Calculated properties

Within MACE-MPA-0 (machine-learned potential), LiNbO3-type TiNiO<sub>3</sub> (remark: not the ground state) is found to have a mean atomic volume of 10.5 Å3/atom. As measured, TiNiO3 (R-3) has a volume of 10.08 Å³/atom (diffraction).
V3In2Sn5 in C2/m was studied in r2SCAN, where its mean atomic volume equals 24.0 Å3/atom.